r2SCAN+rVV10 gives triclinic C<sub>5</sub>H<sub>5</sub>ON<sub>3</sub> (space group #2) an energy above hull (E<sub>hull</sub>) of 203 meV/atom, a cohesive energy E<sub>c</sub> of 4.99 eV/atom and a volumetric mass density of 1.59 g cm⁻³.
r2SCAN+U gives orthorhombic NiBi<sub>2</sub>TeO<sub>8</sub> (space group #65) (remark: has imaginary modes) a most negative phonon frequency of -354 cm⁻¹.
DFT (r2SCAN) gives the rhombohedral Sr<sub>6</sub>CaZrB<sub>6</sub>O<sub>18</sub>(10-11) surface (space group #148) (terminated by Sr over 2 O, from the bulk band edges) a VBM depth below vacuum of 4.84 eV.
MACE-MPA-0 (machine-learned potential) gives hexagonal Cu<sub>6</sub>AgGe (space group #187) a Hill shear modulus of 35.04 GPa, a Hill-averaged Young's modulus of 95.82 GPa, an elastic stiffness coefficient c<sub>11</sub> of 171.4 GPa, an elastic stiffness coefficient c<sub>12</sub> of 105.8 GPa, an elastic stiffness coefficient c<sub>13</sub> of 84.86 GPa and an elastic stiffness coefficient c<sub>33</sub> of 189.4 GPa.
DFT (r2SCAN) gives orthorhombic Al<sub>5</sub>Pt<sub>2</sub>Mg (space group #71) a platinum 5d density of states at the Fermi energy per eV per platinum atom of 0.17 and an aluminum 3p density of states at the Fermi energy per eV per aluminum atom of 0.30.
r2SCAN + spin-orbit coupling predicts that electron transport in triclinic Na<sub>2</sub>HPO<sub>4</sub>·H<sub>2</sub>O (space group #2) has a thermoelectric power (TEP) at 900 K with doping of 1e+18 per cubic centimetre of -548 μV K⁻¹, a thermoelectric power (TEP) at 900 K with doping of 1e+19 per cubic centimetre of -352 μV K⁻¹ and a thermoelectric power (TEP) at 900 K with doping of 1e+20 per cubic centimetre of -167 μV K⁻¹.
DFT (r2SCAN) predicts that orthorhombic IrNi<sub>2</sub>Y<sub>6</sub> (space group #71) has an yttrium 4d density of states at the Fermi energy per eV per yttrium atom of 0.78, a nickel 3d density of states at the Fermi energy per eV per nickel atom of 0.36 and an iridium 5d density of states at the Fermi energy per eV per iridium atom of 0.19.
hybrid DFT (HSE06) gives TlCoOsO6 (space group P312) a size of the largest magnetic moment inside any osmium atomic sphere of 0.85 Bohr magnetons.
r2SCAN+U predicts that double perovskite MnCoSm<sub>2</sub>O<sub>6</sub> has a m<sub>h</sub> at 8° to the (001) plane normal of 2.0 m₀, a hole effective mass along b of 2.9 m₀ and a valence-band hole effective mass at an angle of 8° to a of 3.2 m₀.
DFT (r2SCAN) predicts that tetragonal CoNdGe (space group #129) has a worst-axis ρ<sub>0λ</sub> of 86.9 ×10⁻¹⁶ Ω m².
DFT (r2SCAN) gives trigonal Nb<sub>2</sub>ZrBa<sub>3</sub>O<sub>9</sub> (space group #164) a √⟨u²⟩ per Cartesian component for Ba at 298 K of 0.079 Å, a √⟨u²⟩ per Cartesian component for Zr at 298 K of 0.055 Å, a √⟨u²⟩ per Cartesian component for Nb at 298 K of 0.054 Å and a √⟨u²⟩ per Cartesian component for O at 298 K of 0.081 Å.
MACE-MPA-0 (machine-learned potential) predicts that tetragonal NiK<sub>2</sub>Sr<sub>2</sub>O<sub>2</sub>S<sub>2</sub> (space group #139) (using the Sr<sub>2</sub>K<sub>2</sub>NiO<sub>2</sub>Se<sub>2</sub> cell parameters) (remark: without LO-TO splitting) has an ω<sub>max</sub>(Γ) of 360 cm⁻¹.
r2SCAN with HSE06 band edges predicts that Ba vacancy in Ba2LaAg5S6 (space group C2/m) (in the growth that favours it most) (remark: further charges may be stable) has a formation energy for E<sub>F</sub> in the middle of the band gap of 0.31 eV.
a dielectric-dependent hybrid + spin-orbit coupling predicts that Ba0.5Sr0.5HfO3/Sr0.5Pb0.5HfO3 on Sr0.5Pb0.5HfO3(001) (remark: this method failed a lab check: barrier for electrons) has an electron barrier from Ba<sub>0.5</sub>Sr<sub>0.5</sub>HfO<sub>3</sub> into Sr<sub>0.5</sub>Pb<sub>0.5</sub>HfO<sub>3</sub> of -0.494 eV.
r2SCAN+rVV10 predicts that Sn3TeSe6 (space group P21/m) has a first-neighbor distance r(Sn–Se) of 2.62 Å and a first-neighbor distance r(Te–Se) of 2.63 Å.
DFT (r2SCAN) predicts that SrIr2B2 (space group Fddd) (+3% biaxial strain in the (001) plane) has an average DOS within approximately ±0.2 eV of the Fermi level of 0.193 states/eV per atom, a strain-induced change in total energy of 21.15 meV/atom and a direction-averaged in-plane stress σ<sub>ip</sub> (positive for tension) of 7.126 GPa.
Measurements on Co3GdB2 (P6/mmm) find a saturation moment per atom of 1.08 μB. DFT (r2SCAN) predicts that hexagonal Co<sub>3</sub>GdB<sub>2</sub> (space group #191) (remark: the magnetic order is undecided) has a largest site-resolved magnetic moment of 7.04 Bohr magnetons, a saturation magnetisation μ_0M_s of 0.00 T and a modulus of the electron spin polarization P(E<sub>F</sub>) of 0.00 %.
When unstrained WMgO4 (P2/c) is measured, the volume is 11.00 Å³/atom (diffraction). DFT (PBEsol) gives wolframite-type WMgO<sub>4</sub> (space group #13) (biaxially strained by -1% in the (001) plane) a V/N of 10.8 Å³/atom.
DFT (r2SCAN) gives the (01-13) surface of YCdGaGe (space group P-3m1) a work function of 4.11 eV.
DFT (r2SCAN) predicts that a missing germanium atom neighboring an antimony substitutional on germanium in rutile GeO<sub>2</sub> (remark: v_Ge can rearrange into a lower defect) has an E<sub>b</sub> for (Sb<sub>Ge</sub>–V<sub>Ge</sub>)′′ from Sb<sub>Ge</sub><sup>•</sup> + V<sub>Ge</sub>′′′ (> 0 is attractive) of 1.61 eV.
HSE06 + spin-orbit coupling predicts that the In<sub>x</sub>Ga<sub>1−x</sub>P (x = 0.5)–In<sub>0.1875</sub>Al<sub>0.25</sub>Ga<sub>0.5625</sub>P heterointerface, coherently strained to (001)-oriented GaAs has an electron barrier from In<sub>0.5</sub>Ga<sub>0.5</sub>P into In<sub>0.1875</sub>Al<sub>0.25</sub>Ga<sub>0.5625</sub>P of -0.0337 eV, a hole barrier from In<sub>0.5</sub>Ga<sub>0.5</sub>P into In<sub>0.1875</sub>Al<sub>0.25</sub>Ga<sub>0.5625</sub>P of 0.0313 eV, a theoretical band gap E<sub>g</sub> of In<sub>0.5</sub>Ga<sub>0.5</sub>P of 1.94 eV and a theoretical band gap E<sub>g</sub> of In<sub>0.1875</sub>Al<sub>0.25</sub>Ga<sub>0.5625</sub>P of 1.94 eV.
DFT (r2SCAN) predicts that tetragonal Zn<sub>4</sub>ScBa<sub>3</sub> (space group #123) has a bulk modulus of 31 GPa.
DFT (r2SCAN) predicts that monoclinic Au<sub>5</sub>Pt<sub>2</sub>La<sub>4</sub> (space group #10) has a lanthanum 5d density of states at the Fermi energy per eV per lanthanum atom of 1.00, a lanthanum 4f density of states at the Fermi energy per eV per lanthanum atom of 0.11, a platinum 5d density of states at the Fermi energy per eV per platinum atom of 0.17 and a gold 5d density of states at the Fermi energy per eV per gold atom of 0.059.
In experiments on AlN (2H, P63mc), the band gap is 6.2 eV (300 K). GW (G0W0 from r2SCAN) predicts that AlN (space group Fm-3m) has a theoretical band gap of 6.89 eV.